Calculated properties

At the GGA-PBEsol level, HfAu4Al (No. 65) shows a ρ of 16.08 g cm⁻³, an average nearest-neighbor distance of 2.820 Å, an a of 4.891 Å, a b-axis length of 8.594 Å, a c of 4.881 Å and an average distance from the Al site to its 10 nearest neighbors of 2.834 Å.

At the r2SCAN+rVV10 level, trivanadium pentoxide (No. 63) shows a maximum on-site magnetic moment of 1.32 μ_B, a J_s of 0.67 T, a magnitude of the spin polarization at the Fermi level of 100 % and an energetic preference for ferromagnetism over the lowest-lying alternative ordering of 14 meV per magnetic atom. Experimentally, V3O5 (P2/c) has an ordered moment of 0.67 μB (for V, 1.5 K, neutron powder diffraction).

According to r²SCAN, La3Pd3O11 (100) (No. 201) has a specific surface energy of 1.29 J/m².

According to r²SCAN, the (100) surface of Zn2SnSiN4 (Pc) has a specific surface energy of 1.88 J/m².

According to r²SCAN, WMo2Fe (No. 65) has a bulk modulus of 246 GPa.

According to r²SCAN, SrMnIn4 (No. 63) has a bulk resistivity times mean free path along the axis where the product is largest of 24.7 ×10⁻¹⁶ Ω m² and a transport spin polarisation of 19 %.

At the r²SCAN level, Rb2Cd2O3 (No. 14) shows a 4p orbital population per Rb atom (occupied states) of 6.0, an occupied Rb 4p band centre relative to the VBM of -10.23 eV, a 4d orbital population per Cd atom (occupied states) of 9.9, an occupied Cd 4d band centre relative to the VBM of -6.78 eV, a 2p orbital population per O atom (occupied states) of 5.3 and an occupied O 2p band centre relative to the VBM of -1.32 eV.

According to r²SCAN, LaYS2 (No. 123) has a ΔH_f of -2.30 eV per atom.

According to r2SCAN with HSE06 band edges, Mg on the Ge site in MgGeTeO6 (No. 163) (at the chemical potentials of the host's decomposition phases) has an E_form at the VBM (q = -1) of 5.29 eV and an E_form at the VBM (q = -2) of 7.73 eV.

According to HSE06+D3(BJ), Zr3SSe3Te2 (P3m1) (remark: doubtful: it includes the strain energy of another functional's geometry) has a ΔH_f of -1.40 eV per atom.

According to PET-MAD-S 1.6 (machine-learned potential), Cs2AuBr (No. 225) has a G_H of 8.25 GPa, an isotropic Young's modulus in the Voigt–Reuss–Hill (VRH) scheme of 20.63 GPa, a C11 of 26.44 GPa, a C12 of 7.44 GPa, a C44 of 7.51 GPa and a Poisson's ratio from the Hill-averaged bulk and shear moduli of 0.250.

At the r²SCAN level, AgIBr6 (No. 225) shows a computed band-gap energy of 0.00 eV.

According to r2SCAN+rVV10, against HSE06's band edges, Na at an interstitial site in Sn(SCN)F (No. 62) has a donor energy level below the bottom of the conduction band of 0.14 eV and an energy separation between the deepest defect level and the nearest band edge of 0.14 eV.

According to r²SCAN, ScMgAl4 (No. 216) has an ε″ (interband, 3 eV) of 23 and an ε″ (interband, 5 eV) of 5.9.

At the r²SCAN level, Cd2OTe (I-42d) (+1.5% biaxial strain in the (100) plane) shows an atomic volume of 24.1 Å3/atom.

According to r2SCAN with spin–orbit coupling, zirconium trisulfide (No. 11) has a S (undoped, 900 K) of -259 uV/K.

At the r2SCAN+rVV10 shifted to the HSE06 gap level, Ba5Bi2OSe (No. 123) shows a static refractive index n(0) of 2.82, an electronic part of the relative permittivity (ε_el) of 7.94, a 589 nm refractive index of 3.33, an optical birefringence (λ → ∞) of 0.032, a birefringence at 589 nm of 0.372 and an optical absorption edge at 1 μm⁻¹ (direct transitions only) of 1.05 eV.

According to r²SCAN, Ra2GdNbO6 (No. 225) has a Curie point of 0.87 K, a mean-field ordering temperature of 1.1 K, a Weiss constant θ of 1.1 K, a bandwidth of spin-wave excitations of 0.12 meV, a stiffness constant D in the magnon dispersion E = Dq² of 0.47 meV Å² and an exchange stiffness constant A_ex of 0.01 pJ/m.

At the r2SCAN+U level, Mn8O13F3 (Pm) shows a ⟨V_Bader⟩(Mn) of 7.1 Å3, a ⟨V_Bader⟩(O) of 11.5 Å3 and a ⟨V_Bader⟩(F) of 11.4 Å3.

At the r²SCAN level, Ni10GeB3 (Fm-3m) shows an unscreened plasma energy of the conduction electrons of 2.71 eV, a lowest plasmon frequency of 12.98 eV, a localized surface plasmon resonance quality factor −ε_1/ε_2 at 633 nm of 0.09, a solar absorptivity of the opaque material of 40 %, a luminous transmittance of a 10 nm thick film of 24 % and a mean imaginary part of the interband dielectric function from 800 to 2500 nm of 52.

At the r2SCAN+U level, NaPuSnCl6 (P-31c) shows a site-resolved magnetic moment (Pu) of 4.72 μ_B.

According to r²SCAN, Cu8Zn2Ga (No. 12) has an unscreened plasma energy of the conduction electrons of 8.48 eV, a lowest unscreened intraband plasma energy over electric-field directions of 8.09 eV, a lowest plasmon frequency of 12.16 eV, a localized surface plasmon resonance quality factor −ε_1/ε_2 at 633 nm of 5.2, a solar absorptivity of the opaque material of 18 % and a luminous transmittance of a 10 nm thick film of 52 %.

At the r2SCAN+rVV10 shifted to the HSE06 gap level, C7H6N4S3 (P21) shows a refractive index at 589 nm for light polarized at 18° to a of 1.53, a n (E ∥ b, λ = 589 nm) of 2.45 and a refractive index at 589 nm at 16° to the c axis of 2.88.

According to r²SCAN, Sr2Cu3O4Cl2 (I4/mmm) has an electron effective mass m* of 1.10 m0.

According to r2SCAN with HSE06 band edges, Cr incorporated on the W sublattice in bismuth tungstate (No. 29) has a no. of unpaired electrons for defect charge 0 of 0.00, a no. of unpaired electrons for defect charge -1 of 1, a no. of unpaired electrons for defect charge -2 of 2, a no. of unpaired electrons for defect charge -3 of 3 and a no. of unpaired electrons for defect charge -4 of 4.

At the r²SCAN level, TiAgAuZn (F-43m) shows a computed E_g (with SOC) of 0.00 eV.

At the GGA-PBEsol level, CaTaN2 (No. 166) shows a ρ of 8.77 g cm⁻³, a formation energy with respect to competing phases of -46 meV atom⁻¹ and a DOS at the Fermi level of 0.30 per eV per atom.

At the r2SCAN+rVV10 with HSE06 band edges level, Si incorporated on the Ga sublattice in ordered Ga0.75Al0.25Sb (No. 215) (defect formation energy minimized over growth conditions) shows an E_form at the VBM (q = +1) of 0.28 eV, an E_form at the VBM (q = 0) of 1.33 eV and an E_form at the VBM (q = -1) of 2.81 eV.

According to r²SCAN, La2Pt4Zn5 (No. 69) has an atomic volume of 19.1 Å3/atom.

At the r2SCAN+rVV10 level, CsBiCdI6 (P312) shows an E above hull of 61 meV atom⁻¹, an energy of cohesion of 2.31 eV per atom, a ρ of 4.56 g cm⁻³ and a formation energy with SOC of -0.781 eV per atom.

At the r2SCAN with spin–orbit coupling level, BaIn2Te4 (No. 66) shows a hole-band spin splitting of 0.00 meV, a valence-band spin-splitting coefficient α of 0.00 eV Å, a spin splitting Δ_CB of 0.00 meV and a CB spin-splitting coefficient α of 0.00 eV Å.

At the r2SCAN+rVV10 level, RuN3Cl2 (No. 2) shows a computed band-gap energy of 2.46 eV.